{"formula": "tetragonal Y2Pt4AlSi3", "sg": "P-4m2, tetragonal", "xc": "DFT-r2SCAN", "bulk elastic modulus [GPa]": 161}
{"formula": "tetragonal Ta5Nb4W", "sg": "P4/mmm, tetragonal", "xc": "DFT-r2SCAN", "bulk elastic modulus [GPa]": 199}
{"formula": "paraelectric SbSI", "sg": "Pnma, orthorhombic", "xc": "PBE+D3", "bulk elastic modulus [GPa]": 22}
{"formula": "orthorhombic LiY2Mg2AlB12", "sg": "Pmm2, orthorhombic", "xc": "DFT-r2SCAN", "bulk elastic modulus [GPa]": 165}
{"formula": "hexagonal ZnAl2B6", "sg": "P6/mmm, hexagonal", "case": "using the MgAl2B6 cell parameters", "xc": "DFT-r2SCAN", "bulk elastic modulus [GPa]": 189}
{"formula": "trigonal Mg2V2C", "sg": "P-3m1, trigonal", "xc": "DFT (LDA)", "bulk elastic modulus [GPa]": 64}
{"formula": "monoclinic VB2O4", "sg": "C2/c, monoclinic", "xc": "r2SCAN+U", "bulk elastic modulus [GPa]": 203}
{"formula": "monoclinic Y2RhGe2", "sg": "C2/m, monoclinic", "xc": "DFT-r2SCAN", "bulk elastic modulus [GPa]": 102}
{"formula": "Co3PdSb8", "sg": "P2/m", "xc": "DFT-r2SCAN", "bulk elastic modulus [GPa]": 102}
{"formula": "Ba3In4O9", "sg": "R32", "xc": "DFT-r2SCAN", "bulk elastic modulus [GPa]": 121}
{"formula": "cubic ThOs4As12", "sg": "Im-3, cubic", "xc": "DFT-r2SCAN", "bulk elastic modulus [GPa]": 149}
{"formula": "tetragonal Sr2CuZnO4", "sg": "P4/mmm, tetragonal", "xc": "DFT-PBEsol", "bulk elastic modulus [GPa]": 78}
{"formula": "tetragonal CuHg2GaS4", "sg": "I-4, tetragonal", "xc": "DFT-PBEsol", "bulk elastic modulus [GPa]": 72}
{"formula": "triclinic ZnCrF5", "sg": "P-1, triclinic", "xc": "r2SCAN+U", "bulk elastic modulus [GPa]": 44}
{"formula": "monoclinic Dy2Ir2Sn", "sg": "C2/c, monoclinic", "xc": "DFT-r2SCAN", "bulk elastic modulus [GPa]": 123}
{"formula": "monoclinic Zr2NbWN4", "sg": "C2/m, monoclinic", "xc": "SevenNet-l3i5 (machine-learned potential)", "bulk elastic modulus [GPa]": 266}
{"formula": "B20 CoSi", "sg": "P213", "xc": "vdW-DF3-opt2", "bulk elastic modulus [GPa]": 224, "measured": "bulk modulus = 207 GPa"}
{"formula": "tetragonal BaLa2Ta2N6", "sg": "I4/mmm, tetragonal", "xc": "DFT-r2SCAN", "bulk elastic modulus [GPa]": 135}
{"formula": "rhombohedral Zr6InC", "sg": "R-3, rhombohedral", "xc": "DFT-r2SCAN", "bulk elastic modulus [GPa]": 106}
{"formula": "RuPdSi2", "sg": "Fm-3m", "xc": "MACE-MPA-0 (machine-learned potential)", "bulk elastic modulus [GPa]": 222}
{"formula": "hexagonal AlTiSiN", "sg": "P63mc, hexagonal", "xc": "MACE-MPA-0 (machine-learned potential)", "remark": "doubtful: it relaxed to a cell whose proportions differ from the given one's by over 8%", "bulk elastic modulus [GPa]": 153}
{"formula": "trigonal ZrTi3As2P2", "sg": "P3m1, trigonal", "xc": "DFT-r2SCAN", "bulk elastic modulus [GPa]": 136}
{"formula": "Ti3TaO3N", "sg": "Amm2", "xc": "DFT-r2SCAN", "bulk elastic modulus [GPa]": 246}
{"formula": "hexagonal Ti2Nb3CN4", "sg": "P-6m2, hexagonal", "xc": "DFT-PBEsol", "bulk elastic modulus [GPa]": 298}